DFT results

r²SCAN run on LiCH3 [I-43m] finished: enthalpy of formation = -0.2 eV atom⁻¹
GGA-PBE run on RbYO2 [P63/mmc] finished: enthalpy of formation = -2.7 eV atom⁻¹
GGA-PBEsol run on HfZrN2 [P-6m2] finished: enthalpy of formation = -1.9 eV atom⁻¹
r²SCAN run on lanarkite-type lead oxymolybdate finished: mass per unit volume = 7.010 g/cm^3, mean NN distance = 1.975 angstrom, a = 14.25 angstrom, unit cell dimension b = 5.820 angstrom, unit-cell edge length c = 7.358 angstrom, β (conventional cell) = 113.5 deg; vs observed: density 7.1 g/cm³ (single crystal), a = 14.222, b = 5.785, c = 7.326 Å (single crystal, single-crystal X-ray diffraction, on the paper's own axes)
HSE run on K8Li6Be6GeF30 [P3] finished: computed minimum direct band gap = 8.80 eV
a fit to the RPA's screening (on r²SCAN's bands) run on CaZnPF [P4/nmm] finished: screening wavenumber = 1.29 Å⁻¹
r²SCAN+rVV10 run on TlSBr7 [R3] finished: mass per unit volume = 3.88 g/cm^3, atomisation energy per atom = 1.98 eV atom⁻¹
r²SCAN run on ordered Na0.25Li0.75F [R-3m] finished: enthalpy of formation = -3.1 eV atom⁻¹
LDA run on L21 ScCu2In finished: DOS within ~0.2 eV of E_F = 0.346 states/eV per atom, Fermi velocity averaged over the Fermi surface = 6.168 10⁵ m/s
PET-OMAD-S (machine-learned potential) run on potassium iodide (KI) [Fm-3m], under 1 GPa pressure finished: polycrystalline longitudinal elastic wave velocity v_l = 2.743 km s⁻¹, isotropic aggregate V_S = 1.351 km s⁻¹, Debye temperature from elastic constants = 132.1 K; vs observed: KI (Fm-3m) at ambient pressure: Debye temperature 132 K (limit as T approaches 0 K); KI (NaCl structure, Fm-3m) at ambient pressure: longitudinal speed of sound 2.496 km/s (polycrystal, derived from elastic constants and density, VRH average); KI (rock salt, Fm-3m) at ambient pressure: transverse speed of sound 1.387 km/s (single crystal, 298 K, Hill average of single-crystal constants, ultrasonic pulse)
r²SCAN run on RbNaGe2I6 [P1] finished: mass per unit volume = 4.19 g/cm^3, signed distance to the hull of all other phases (positive above) = 26 meV per atom, atomisation energy per atom = 2.52 eV atom⁻¹
HSE06@PBE run on rock salt sodium fluoride [Fm-3m] finished: computed E_gap = 8.5 eV; vs observed: band gap 11.0 eV
GW (G0W0@PBE) run on antifluorite dirubidium sulfide, under 2 GPa pressure finished: computed smallest valence-to-conduction band gap at the same k-point = 4.364 eV
r²SCAN+U run on LiCuVF7 [C2] finished: average voltage for full Li extraction = 5.05 V
r²SCAN+rVV10 run on Cs2TiS3 [Cmcm] (remark: without LO-TO splitting) finished: top zone-centre optical mode = 456 cm⁻¹
r²SCAN+rVV10 run on In2Nb3S6 [R32] finished: V/N = 22 Å³/atom
GGA-PBEsol run on ScNiSn [Pnma] finished: mass per unit volume = 7.01 g/cm^3, DOS at the Fermi level = 0.48 per eV per atom
r²SCANh run on KYMgCl6 [P312] finished: computed minimum direct band gap = 6.16 eV, mass per unit volume = 2.26 g/cm^3, signed distance to the hull of all other phases (positive above) = 64 meV per atom
Boltzmann equation in PET-MAD, on a structure that the potential relaxed and DFT didn't run on SnAs2O6 [P-31m], temperature: 300 finished: Tr(κ_L)/3 at 300 K (BTE, ML interatomic potential) = 3.88 W m⁻¹ K⁻¹, κ_L along the highest-κ_L direction (BTE, MLIP, 300 K) = 5.17 W m⁻¹ K⁻¹, lattice thermal conductivity along the least conductive direction at 300 K (BTE, machine-learned potential) = 1.31 W m⁻¹ K⁻¹, MLIP-based Boltzmann-transport lattice thermal conductivity anisotropy (highest/lowest direction) at 300 K = 3.94, mean lattice contribution to the thermal conductivity at 300 K with all elements monoisotopic (Boltzmann equation, machine-learnt potential) = 3.89 W m⁻¹ K⁻¹, mean ratio of phonon linewidth to phonon frequency at 300 K from the Boltzmann equation with MLIP force constants = 4.5 %
MACE-MPA-0 (machine-learned potential) run on TiRuNiAl [P4mm] (remark: without LO-TO splitting) finished: top zone-centre optical mode = 347 cm⁻¹
GGA-PBEsol run on NiCu6 [C2/m] finished: DOS within ~0.2 eV of E_F = 0.419 states/eV per atom
GGA-PBEsol run on TiNbC [R3m] finished: lowest optical phonon frequency at Γ (imaginary shown as negative) = 220.5 cm⁻¹
GGA-PBEsol run on Li2BaPt3P3 [P-6m2] finished: computed E_gap = 0.0 eV
PET-OMAD-S (machine-learned potential) run on B1 barium monosulfide, under 1.5 GPa pressure finished: Hill shear modulus = 25.05 GPa, Young's modulus (Voigt–Reuss–Hill average) = 64.13 GPa, C11 = 114.8 GPa, C12 = 15.44 GPa, C44 = 15.23 GPa, ν (Hill average) = 0.280
HSE06@PBE run on rhombohedral germanium(II) telluride finished: computed smallest valence-to-conduction band gap at the same k-point = 1.052 eV
G0W0@HSE06 run on rhodochrosite (MnCO3) [R-3c] finished: minimum spin-conserving direct band gap (HSE06+G0W0) = 7.43 eV, CBM exchange splitting (G0W0, HSE06 starting point) = 0.00 eV, bandgap from single-shot GW on top of HSE06 = 7.26 eV, VBM spin splitting (G0W0, HSE06 starting point) = 0.00 eV
HSE run on LiSmS2 [R-3m] (remark: 4f levels left out) finished: computed minimum direct band gap = 3.59 eV
GGA-PBE run on AgMnF6 [P-1] finished: mass per unit volume = 4.10 g/cm^3, signed distance to the hull of all other phases (positive above) = -50 meV per atom, atomisation energy per atom = 3.57 eV atom⁻¹
r²SCAN run on Na3Au2O4F [C2/m] finished: mass per unit volume = 6.97 g/cm^3, signed distance to the hull of all other phases (positive above) = 21 meV per atom, atomisation energy per atom = 3.53 eV atom⁻¹
GGA-PBEsol run on CsCl-type ruthenium monoaluminide finished: mass per unit volume = 8.070 g/cm^3, mean NN distance = 2.577 angstrom, a = 2.976 angstrom, mean Ru-site bond distance (CN = 8) = 2.577 angstrom; vs observed: density 7.87 g/cm³ (CsCl type (B2), theoretical density), a = 2.992 Å (diffraction)
r²SCAN+U run on sodium hexafluorovanadate(III) (Na3VF6) [C2/m] (remark: the magnetic order is undecided) finished: max. atomic moment = 1.53 μB, μ_0M = 0.18 T, energy advantage of parallel spin alignment over the best alternative arrangement = 0.0 meV per magnetic atom
PET-MAD-S 1.6+D3(BJ) (machine-learned potential) run on CdGeN2 [R-3m] finished: enthalpy of formation = 0.2 eV atom⁻¹